ScUO4 [R-3m]
functional: DFT (r2SCAN)
mass density: 8.10 g/cm^3
ΔE vs. competing phases: 44 meV per atom
energy of cohesion: 7.10 eV per atom

Mn3Rh4Sn [I4/mmm]
functional: DFT (r2SCAN)
largest atomic magnetic moment: 3.96 Bohr magnetons
net magnetization: 1.36 T
magnitude of the spin polarization at the Fermi level: 45 %
energetic preference for ferromagnetism over the lowest-lying alternative ordering: 45.8 meV per magnetic atom

KPd5Pb3 [P4/mmm]
functional: DFT (r2SCAN)
average volume per atom: 22.4 Å³ per atom

K14Co8O23 [C2/m]
functional: r²SCAN+U
B0: 40 GPa

zirconium germanate [P2/c]
functional: LDA+U
computed minimum direct band gap: 3.317 eV

Li2PtO3 [C2/m], (021) surface
functional: DFT (r2SCAN)
remark: may be polar
surface energy per unit area: 1.50 J m⁻²

AgCoF5 [C2/c]
functional: PBE+U
ΔHf: -1.84 eV per atom

K2NaRhF6 [Fm-3m]
functional: DFT (PBEsol)
min. optical phonon freq. at Γ (imag. as negative): -62.92 cm⁻¹

CaIr2Si2 [I4/mmm]
functional: DFT (PBE)
mass density: 9.43 g/cm^3
ΔE vs. competing phases: -109 meV per atom
energy of cohesion: 6.07 eV per atom
density of states at the Fermi level: 0.28 per eV per atom

NiAs-type ScTe [P63/mmc]
functional: optB88-vdW
average DOS within approximately ±0.2 eV of the Fermi level: 0.803 states/eV per atom
Fermi velocity averaged over the Fermi surface: 3.294 10⁵ m/s

CsZr2Te6 [Immm]
functional: DFT (LDA)
computed Eg: 0.00 eV

zinc-blende GaP [F-43m]
functional: GFN1-xTB (tight binding)
average volume per atom: 22.5 Å³ per atom
experiment: volume = 20.24 Å³/atom (diffraction)

galena (lead sulfide)
functional: DFT (PBEsol)
remark: doubtful: the gap is so narrow that the bands may be inverted
orientationally averaged effective hole mass (harmonic average): 0.099 mₑ
experiment: hole mass = 0.1 m_e (approximate)

Li2V4O9 [P4/n]
functional: r²SCAN+U+rVV10
largest atomic magnetic moment: 0.69 Bohr magnetons
net magnetization: 0.00 T
energetic preference for ferromagnetism over the lowest-lying alternative ordering: -7.7 meV per magnetic atom

ZnTe, doped with 10^17.05 cm⁻³ P, grown at 720 °C with anion share 1
functional: VASP (PBEsol with hybrid band edges)
log10 of the hole concentration in cm⁻³: 17.16
acceptor level EA: 0.0447 eV
decimal logarithm of the compensation charge density in cm⁻³: 13.61
supersaturation Δμ: -0.249 eV

AgSnSeI [P3m1]
functional: hybrid DFT (HSE06)
computed minimum direct energy gap: 1.68 eV

VWC [I-4m2]
functional: DFT (r2SCAN)
average volume per atom: 11.8 Å³ per atom

HfReP [P-62m]
functional: DFT (PBEsol)
mass density: 14.62 g/cm^3
density of states at the Fermi level: 0.50 per eV per atom

BiIrTe [R3]
functional: DFT (r2SCAN)
electron density-of-states effective mass: 2.17 mₑ
r2SCAN conduction-band effective mass in the lightest direction: 0.65 mₑ
effective mass m* of electrons along the axis of largest mass from the r²SCAN meta-GGA: 0.89 mₑ
vertical energy gap from the conduction band edge to the next band up: 0.22 eV
m*_DOS,h: 1.69 mₑ
minimum eigenvalue of the hole effective-mass tensor: 0.31 mₑ

antifluorite Li2S [Fm-3m], -3% uniaxial strain along [111], other dimensions held
functional: PBE0@PBE
computed Eg: 4.88 eV

YCuAs2 [P4/nmm]
functional: DFT (r2SCAN)
ΔHf: -0.93 eV per atom

double perovskite NaLa2IrO6
functional: r²SCAN+rVV10
average volume per atom: 13.2 Å³ per atom
experiment: volume = 13.35 Å³/atom (diffraction)

Lu2ReTc3 [P63/mmc]
functional: DFT (r2SCAN)
net magnetization: 0.00 Bohr magnetons per atom

ordered Si0.5Ge0.5 [P-3m1], uniaxially strained by +3.6% along [0001]
functional: rSCAN
E_strain: 16.03 meV per atom
uniaxial tensile stress (negative in compression): 6.508 GPa

MnHAsO3 [C2/m]
functional: r²SCAN+U
mass density: 3.69 g/cm^3
ΔE vs. competing phases: 42 meV per atom

PbHgO2 [R-3m], keeping the BaHgO2 lattice
functional: DFT (PBE)
remark: without LO-TO splitting
top zone-centre optical mode: 539 cm⁻¹

wurtzite ZnS [P63mc], -1% biaxial strain in the (0001) plane
functional: PBEsol+D3
electron effective mass m*: 0.18 mₑ
experiment: unstrained ZnS (P63mc): electron mass = 0.28 m_e (experimental value quoted from Madelung's 1992 compilation)

Pb3Sn2S5 [C2/m], (010) surface, film thickness 11.7 Å
functional: DFT (r2SCAN)
surface electron affinity χ: 2.99 eV

Pd2ZrSi2 [I4/mmm]
functional: DFT (PBEsol)
average DOS within approximately ±0.2 eV of the Fermi level: 0.538 states/eV per atom
modulus of rigidity (Hill average): 60.59 GPa
E_VRH: 163.1 GPa
elastic constant C11: 221.5 GPa
elastic constant C12: 138.4 GPa
elastic constant C13: 150.9 GPa

BaPtS6 [R-3]
functional: hybrid DFT (HSE06)
computed Eg: 1.57 eV

Ir2BeSi [P4/mmm]
functional: DFT (r2SCAN)
ΔHf: -0.62 eV per atom

CsSrPS4 [Pnma]
functional: r²SCAN+rVV10
pressure coefficient of the mean refractive index: 49.31 10⁻³ per GPa
highest photoelastic stress coefficient: 19.07 per TPa
max. AOFM for longitudinal acoustic waves: 70.1 10⁻¹⁵ s³/kg
maximum Brillouin figure of merit n⁷p²/(ρv): 1020.6 10⁻⁹ m² s/kg